Within SG4, Sr substituting for Ba in BaNb4O6 (P4/mmm) (1 in 4) is found to have a mean density of states in a window of roughly ±0.4 eV centred on EF of 0.269 states/eV per atom. Mg_In–Mg_In in bixbyite indium sesquioxide (Ia-3, No. 206) was studied in PBE0, where its (0/2-) level relative to the valence band maximum equals 2.05 eV. SrVHO2 (P4/mmm) was studied in r2SCAN and HSE06, where its high-frequency dielectric constant ε∞ equals 4.99, its ionic contribution to the dielectric constant equals 15.8, its n equals 2.23, its double refraction equals 0.018, its optical reflectivity at photon energies below Eg equals 0.145 and its electronic polarizability αe equals 7.70 Å³ per formula unit. The (100) face of Fe7Ir (I4/mmm, No. 139) (6.0 Å slab) was studied in MACE-MPA-0 (machine-learned potential), where its E_surf equals 2.28 J/m2. Ti2TaZnC (P4/mmm, No. 123) was studied in DFT-r2SCAN, where its compression modulus equals 180 GPa. Sc4TiN4 (I4/m, No. 87) was studied in DFT-r2SCAN, where its net spin moment equals 0.00 μB per atom. Within DFT-r2SCAN, Ag2ZnSiTe4 (I-4, No. 82) (remark: signs depend on the cell's orientation) is found to have a second-order NLO tensor element d14 of 112 pm/V and a second-order NLO tensor element d31 of -8.27 pm/V. Within DFT-r2SCAN, CdHgSe2 (P3m1, No. 156) is found to have a lowest zone-center optical phonon frequency (negative if imaginary) of 19.09 1/cm. SrAg8In3 (R3m) was studied in DFT-r2SCAN, where its ρλ product along the least favorable axis equals 18.4 ×10⁻¹⁶ Ω m². The 119Sn Mössbauer parameters of CaPb2SnCl8 (P2/m, No. 10) was studied in r2SCAN+rVV10, where its Sn isomer shift relative to CaSnO3 or SnO2 equals 4.36 mm/s, its electric quadrupole splitting at the tin nucleus equals -0.27 mm/s, its Vzz(Sn) equals 3.23 ×10²¹ V/m² and its η of the EFG at Sn equals 0.31. In3Ga3As2Sb4 (Pmm2) was studied in DFT-PBEsol, where its lowest zone-center optical phonon frequency (negative if imaginary) equals 30.70 1/cm, its direction-averaged lattice contribution to the thermal conductivity at 300 K equals 6.962 W/m-K and its κl,avg (300 K, no isotope scattering) equals 7.002 W/m-K. Within DFT-r2SCAN, BaRuAsF (P4/nmm, No. 129) is found to have a Fermi-level density of states of 0.17 per eV per atom. Na3Mn2PuO6 (C2/m, No. 12) was studied in r2SCAN+U, where its average Bader volume per Na atom equals 8.0 Å³, its average Bader volume per Mn atom equals 10.2 Å³, its average Bader volume per Pu atom equals 14.5 Å³ and its average Bader volume per O atom equals 14.9 Å³. Within r2SCAN+rVV10, Tl4Sn5S12 (P-1) is found to have an average volume per atom of 25.5 Å³ per atom. As measured, Tl4Sn5S12 (P-1) has a volume of 25.54 Å³/atom (293 K, diffraction). Holes in Cs2NaSmCl6 (Fm-3m) was studied in r2SCAN + SOC, where its Seebeck coefficient α for a doping density of 1e+18/cm³ at 600 K equals 802 uV/K, its Seebeck coefficient α for a doping density of 1e+19/cm³ at 600 K equals 603 uV/K, its Seebeck coefficient α for a doping density of 1e+20/cm³ at 600 K equals 405 uV/K and its Seebeck coefficient α for a doping density of 1e+21/cm³ at 600 K equals 207 uV/K. HfZrCN (P4mm, No. 99) was studied in DFT-PBEsol, where its mean density of states in a window of roughly ±0.2 eV centred on EF equals 0.207 states/eV per atom. Within DFT-r2SCAN, Li3Au3In2 (R3m) is found to have an interband ε2 at 0.5 eV of 96, an interband ε2 at 0.75 eV of 62, an interband ε2 at 1 eV of 39, an interband ε2 at 1.25 eV of 23, an interband ε2 at 1.5 eV of 14 and an interband ε2 at 2 eV of 13. barium cuprate (Cmcm, No. 63) (T/K = 600) was studied in DFT-r2SCAN, where its cubic anharmonic force as a percentage of the harmonic force at classical thermal displacements equals 28, its percent 4-phonon contribution to τ⁻¹ of heat-carrying phonons equals 11 and its percentage contribution of tunneling to thermal conductivity equals 10. CaLaON (Pbcm, No. 57) was studied in r2SCAN shifted to the HSE06 gap, where its RI (long-wavelength limit) equals 2.21, its high-frequency dielectric constant ε∞ equals 4.88, its n at 589 nm equals 2.37, its long-wavelength birefringence equals 0.182, its Δn at 589 nm equals 0.287 and its direct absorption onset at α = 1 μm⁻¹ equals 2.40 eV. Zn2TiSnO6 (R3, No. 146) was studied in r2SCAN+D3(BJ), where its direction-averaged optical dielectric constant equals 4.832, its polarization-averaged long-wavelength refractive index equals 2.198 and its double refraction (ne − no) equals -0.163. HfTiAsSb (P63mc) was studied in HSE12, where its mean density of states in a window of roughly ±0.4 eV centred on EF equals 0.313 states/eV per atom. The (111) face of Co5Pt2 (C2/m, No. 12) was studied in DFT-r2SCAN, where its E_surf equals 2.08 J/m2. L12 titanium trialuminide (-3% axial strain in the [110] direction) was studied in DFT (LDA), where its average volume per atom equals 14.7 Å³ per atom. Within DFT-HSE06, CaUSi2O7 (C2, No. 5) is found to have a calculated direct gap Eg^dir of 3.49 eV.